DFT results

Mg3WN4 (C2/m), -0.5% isotropic strain within the (001) plane / DFT (r2SCAN) / calculated lowest direct band-gap energy E_dir: 2.848 eV
inverse perovskite Ba3GeO (Pnma) / M06 / calculated lowest direct band-gap energy E_dir: 1.210 eV [lab value: optical gap 0.58 eV (at an unstated temperature, by diffuse reflectance, on a polycrystal)]